Compound & Space group & System & Method & Remark & Result & expt. \\
\hline
SrCaCl4 & Cmmm & - & ωB97X & - & computed smallest direct gap 11.25 eV & - \\
Ag1 In2 P1 Se2 & I-4m2 & absolute temperature 300 K & r2SCAN+rVV10 & - & κ_ph 1.3 W m⁻¹ K⁻¹; isotope-pure lattice thermal conductivity (LTC) 1.3 W m⁻¹ K⁻¹; κ_ph with boundary scattering for 100 nm grains 1.1 W m⁻¹ K⁻¹; phononic thermal diffusivity 0.88 mm²/s; heat capacity at constant volume (C_v) 1.45 MJ/(m³ K); anharmonic phonon linewidth as a percentage of phonon frequency (weighted by heat capacity) 4.9 & - \\
Zr-In-Pb compound Zr5InPb3 & P6_3/mcm & - & r2SCAN & - & L* value 75; CIELAB a* 2; CIELAB b* (+ yellow, − blue) 2; CIELAB chroma C* 3 & - \\
Nb-V-Ru compound Nb5VRu4 & C2/m & - & r2SCAN & - & rigidity modulus 91.0 GPa; modulus of elasticity 241 GPa; Poisson ratio 0.32; volumetric mass density 9.72 g/cm3; B 227 GPa; A^U 0.08 & - \\
Zr3AlC2 MAX phase & P6_3/mmc & carbon-site germanium, site fraction 1/12 & r2SCAN & - & electronic DOS in a window of about ±0.4 eV centered on the Fermi energy 0.298 states/eV per atom & - \\
alpha-Zr & - & - & r2SCAN+D4 & - & bulk modulus K 96 GPa & bulk modulus 89.8 GPa \\
Cu1 Mn2 O24 P6 Ti3 & P1 & - & r2SCAN+U & - & N_v at 300 K 9.3e+20 cm^-3; energy offset ΔE to the next same-spin valence band 0.83 eV; energy spacing ΔE between the α- and β-spin valence-band tops 0.65 eV & - \\
Ba2Ti7O16 & R-3 & electrons & r2SCAN + spin-orbit coupling & The electrons are so heavy that they may hop rather than move in bands, which the calculation assumes & max. power factor/τ (T = 300 K) 17 ×10¹⁰ W/(m K² s); max. power factor/τ (T = 600 K) 23 ×10¹⁰ W/(m K² s) & - \\
Bi1 Br1 Se1 & P2_1/m & - & B3LYP & - & computed smallest direct gap 2.671 eV & Bi1 Br1 Se1 (Pnma): smallest direct gap 1.54 eV (film, room-temperature photoluminescence peak) \\
Co1 Hf2 Ir1 Ni2 Si6 & R3m & superlattice with a 2 + 2 repeat & PBEsol & - & electronic DOS in a window of about ±0.4 eV centered on the Fermi energy 0.346 states/eV per atom & - \\
Al2 Cr1 Cu1 Ir2 Zr2 & P-4m2 & - & r2SCAN & - & saturation magnetization 0.28 T; electron spin polarisation at ε_F 99 % & - \\
P1 Sb1 Sr2 Zn1 & Cmc2_1 & - & r2SCAN+rVV10 & - & E_f -1.07 eV atom⁻¹ & - \\